First-principles data

BaPdAl2 [Cmcm] by r²SCAN → bulk modulus B$_0$ 55 GPa
CaLaCuAl$_7$ [P4mm] by r²SCAN → bulk modulus B$_0$ 73 GPa
C$_2$H$_4$N$_3$O$_4$PZn [Pca2$_1$] by r2SCAN+rVV10 → bulk modulus B$_0$ 35 GPa
CuSn(BO$_3$)$_2$ [P-1] by r²SCAN → bulk modulus B$_0$ 148 GPa
Cu$_2$NiO$_2$ [C2/c] by r2SCAN+U → bulk modulus B$_0$ 82 GPa
PdTeO$_4$ [Cmmm] by r²SCAN → bulk modulus B$_0$ 191 GPa
TiCrAs2 [P-3m1] by r²SCAN → bulk modulus B$_0$ 107 GPa
Mg$_3$ZnAl [C2/m] by r²SCAN → bulk modulus B$_0$ 50 GPa
Ruddlesden–Popper Sr$_3$Ti$_2$O$_7$ [I4/mmm] by r²SCAN → bulk modulus B$_0$ 154 GPa
MoReO6 [Fm-3m] by r2SCAN+U → bulk modulus B$_0$ 248 GPa
NiWP2 [P63/mmc] by HSE12s → bulk modulus B$_0$ 215 GPa
MgZnSn [F-43m] by r²SCAN → bulk modulus B$_0$ 57 GPa
Ca4GaSn3 [Pmm2] by r²SCAN → bulk modulus B$_0$ 42 GPa
CdSeO$_4$·H$_2$O [P2$_1$/c] by r²SCAN → bulk modulus B$_0$ 36 GPa
BaGa$_3$ [P6$_3$/mmc] by r²SCAN → bulk modulus B$_0$ 38 GPa
Zr4S3SeTe4 [P3m1] by rVV10 → bulk modulus B$_0$ 32 GPa
Cs$_2$Rb$_2$BeP$_2$ [R-3m] by HSE → bulk modulus B$_0$ 15 GPa
Ta$_{14}$Te$_7$Se$_{19}$ [R3] by r2SCAN+rVV10 → bulk modulus B$_0$ 61 GPa
Sr$_3$InO [Pm-3m] by LDA → bulk modulus B$_0$ 48 GPa
Y$_4$RuIn$_3$ [P4/mmm] by r²SCAN → bulk modulus B$_0$ 72 GPa
Sc$_3$Ni$_2$RuGa$_3$ [P-62m] by r²SCAN → bulk modulus B$_0$ 126 GPa
Ti8CoCu3 [P4/mmm] by r²SCAN → bulk modulus B$_0$ 136 GPa
AlSiAsO$_5$ [C2/c] by r²SCAN → bulk modulus B$_0$ 71 GPa
ZrAuGa$_2$ [P4/mmm] by r²SCAN → bulk modulus B$_0$ 126 GPa
Tl$_2$Co(H$_2$P$_2$O$_7$)$_2$·2H$_2$O [P-1] by r2SCAN+U → bulk modulus B$_0$ 24 GPa
Sc5HfAs6 [C2/m] by r²SCAN → bulk modulus B$_0$ 99 GPa
SrNiCu [P-3m1] by r2SCAN+rVV10 → bulk modulus B$_0$ 39 GPa
K$_2$HgSnSe$_4$ [I-42m] by r2SCAN+rVV10 → bulk modulus B$_0$ 26 GPa
Heusler Ni2MnGe [Fm-3m] by r²SCAN → bulk modulus B$_0$ 174 GPa
BONH$_2$ [Cc] by r²SCAN → bulk modulus B$_0$ 86 GPa
Cr$_3$AsN [I4/mcm] by r²SCAN → bulk modulus B$_0$ 153 GPa
CrN [Pmmn] by r²SCAN → bulk modulus B$_0$ 142 GPa [experiment: CrN (Pnma): bulk modulus = 262 GPa (powder, 295 K, synchrotron XRD in a diamond-anvil cell)]